{"formula": "hafnium gallium carbide (Hf2GaC)", "sg": "R3m", "case": "at a pressure of 6 GPa", "xc": "PET-OMat-S (machine-learned potential)", "volume [Å³/atom]": 15.8}
{"formula": "palladium gold antimonide (Pd5AuSb)", "sg": "P4/mmm", "xc": "MS-PBEl", "volume [Å³/atom]": 16.8}
{"formula": "barium zirconium nitride (Ba5Zr2N6)", "sg": "C2/c", "xc": "DFT (r2SCAN)", "volume [Å³/atom]": 23.7}
{"formula": "MgIn2IrO6", "sg": "R3", "xc": "DFT (r2SCAN)", "volume [Å³/atom]": 11.6}
{"formula": "YZr2Ti2 intermetallic", "sg": "P4/mbm", "xc": "DFT (r2SCAN)", "volume [Å³/atom]": 22.9}
{"formula": "zinc-blende BSb", "xc": "HSE06+D3", "volume [Å³/atom]": 17.2}
{"formula": "Ag2AsOF5", "sg": "Imm2", "xc": "DFT (r2SCAN)", "volume [Å³/atom]": 17.0}
{"formula": "Sc3GaAlN5", "sg": "I4mm", "xc": "MS-B86bl", "volume [Å³/atom]": 10.8}
{"formula": "TiTa3In2C2", "sg": "P3m1", "xc": "DFT (r2SCAN)", "volume [Å³/atom]": 15.3}
{"formula": "SnSiO4", "sg": "P1", "xc": "DFT (PBEsol)", "volume [Å³/atom]": 19.2}
{"formula": "magnesium gallium niobium oxide (MgGa11Nb3O24)", "sg": "Cm", "xc": "DFT (r2SCAN)", "volume [Å³/atom]": 11.5}
{"formula": "orthorhombic LaRhO3", "measured": "volume = 12.43 Å³/atom (294 K, diffraction)", "xc": "DFT (r2SCAN)", "volume [Å³/atom]": 12.5}
{"formula": "scandium iron silicide (Sc2Fe3Si3)", "sg": "P4/nmm", "xc": "DFT (r2SCAN)", "volume [Å³/atom]": 14.9}
{"formula": "NbNi5Cu2", "sg": "I4/mmm", "xc": "DFT (r2SCAN)", "volume [Å³/atom]": 11.5}
{"formula": "Cs2NbCrAs4", "sg": "Fddd", "case": "no spin", "xc": "DFT (r2SCAN)", "volume [Å³/atom]": 35.5}
{"formula": "Ti2VCoZnSi", "sg": "P4/nmm", "xc": "DFT (r2SCAN)", "volume [Å³/atom]": 14.2}
{"formula": "titanium molybdenum tantalum silicide (TiMo2TaSi4)", "sg": "Pmm2", "case": "(100)-plane biaxial strain: +1.2%", "xc": "DFT (r2SCAN)", "volume [Å³/atom]": 15.0}
{"formula": "ordered CdSe0.6Te0.4", "sg": "R3m", "xc": "r2SCAN+D3(BJ)", "volume [Å³/atom]": 30.8}
{"formula": "ordered BeZnS1.75Se0.25", "sg": "P3m1", "xc": "PET-OMat-S (machine-learned potential)", "volume [Å³/atom]": 17.7}
{"formula": "CoRu2Al3 intermetallic", "sg": "P4/mmm", "xc": "DFT (r2SCAN)", "volume [Å³/atom]": 12.7}
{"formula": "platinum aluminum boride (PtAl4B)", "sg": "I4_1/amd", "xc": "DFT (r2SCAN)", "volume [Å³/atom]": 15.1}
{"formula": "NaLiCu2F8", "sg": "I422", "xc": "DFT (r2SCAN)", "volume [Å³/atom]": 11.2}
{"formula": "LiLaY2TiO7", "sg": "P2_1", "xc": "DFT (r2SCAN)", "volume [Å³/atom]": 12.6}
{"formula": "GeSi2", "sg": "P-3m1", "case": "(0001)-plane biaxial strain: -2.4%", "xc": "hybrid DFT (HSE06)", "volume [Å³/atom]": 20.1}